Compound  Symmetry  Case  Functional  Remark  Calculated E_gap [eV]  measured
Sr₂NpZrO₆  C2/m  -  r²SCAN+U  -  2.60  -
RbOsF₆  R3̄  -  r²SCANh  -  3.26  -
A-type Y₂O₃  P3̄m1  -  G0W0 with spin-orbit coupling  -  6.33  Y2O3 (cubic, Ia-3): band gap = 5.6 eV
MgSiSbP  I212121  -  DD-RSH-CAM with spin-orbit coupling  -  1.24  -
RbCaCl₃  I4/mcm  -  DFT-HSE06  -  6.74  -
ZrTi₇Ni₅  Imm2  -  DFT-r2SCAN  -  0.00  -
EuThF₆  Cmme  -  DFT-HSE06  -  3.41  -
Na₈Al₆Si₆O₂₅  P23  -  DFT-HSE06  -  2.62  -
NaBiCl₄  C2/c  -  DFT-HSE06  -  4.82  -
RbKZn₂F₆  Fm3̄m  -  DFT-r2SCAN  -  4.59  -
Ti3O3N2  Cmcm  -  HSE06+D3  -  2.78  -
Sn₇Ge₁₅IrO₄₄(PO₄)  P1  -  r²SCANh  -  2.02  -
GaAl2P2As  I-4m2  +3% biaxial strain in the (001) plane  DFT-HSE06  -  1.90  -
HfSn₂S₆  -  2D sheet  r²SCAN+rVV10  -  1.41  -
K2UMoO6(IO3)2  P21/c  -  DFT-HSE06  -  3.88  -
ZrAuCu₂  Pmm2  in the unit cell of ZrAuAg₂  WC  -  0.00  -
Na₅YMo₄O₁₆  I4₁/a  -  DFT-HSE06  -  5.38  -
CaMnCr4Se8  F-43m  +1% uniaxial strain along [111]  DFT (LDA)  -  0.47  -
DyAlO3  Pnma  -  DFT-HSE06  4f levels left out  7.46  -
Li₂Al₂SSe₃  C2  -  DFT-PBEsol  -  2.97  -
PtCuBi2  P-3m1  -  DFT-r2SCAN  -  0.00  -
LiGaAs₂O₇  C2  -  DFT-r2SCAN  -  3.77  -
VNbWRu₃  P4mm  -  DFT (LDA)  -  0.00  -
CuPt-ordered Ga₂SbAs  -  -  DFT-HSE06  -  0.00  GaAs0.5Sb0.5 (alloy, F-43m): band gap = 0.81 eV
CsKHgS2  Cmme  -  DFT-HSE06  -  3.23  -
Fe₃PdPt₂  Imma  -  DFT-HSE06  -  0.00  -
InAl₄N₅  I4̄m2  -  r²SCAN+D3(BJ)  -  2.72  Al0.8In0.2N (alloy, P63mc): band gap = 4.24 eV (film, along c, 300 K, spectroscopic ellipsometry)
Cs₂ReBr₅Cl  I4mm  -  DFT-HSE06  -  2.80  -
NaAgSe2  C2/m  -  DFT-HSE06  -  0.00  -
MgZn₂O₃  P3m1  uniaxially strained by -1.2% along [112̄0]  GW (G0W0 from r²SCAN)  -  3.02  MgZn2O3 (alloy, P63mc): band gap = 3.99 eV (film, optical transmission)
Na₆Be₈O₁₁  P1̄  -  GW (G0W0 from r²SCAN)  -  7.01  -
La₄Al₂O  I4/mmm  [110], [001] shear strain component = +1.2%  DFT-HSE06  -  0.00  -